Calculated properties

Formula	Symmetry	Method	Result	observed
beta-quartz GeO2	P6222	DFT (r2SCAN)	electron mass (in the ab plane) 0.42 m_e; electron mass (along c) 0.38 m_e	-
CaBi2	Cmcm	optB88-vdW	lattice constant a 4.754 Å; lattice constant b 17.210 Å; lattice constant c 4.556 Å	a = 4.696, b = 17.081, c = 4.611 Å (orthorhombic ZrSi2 type, 300 K, powder XRD, on the paper's own axes)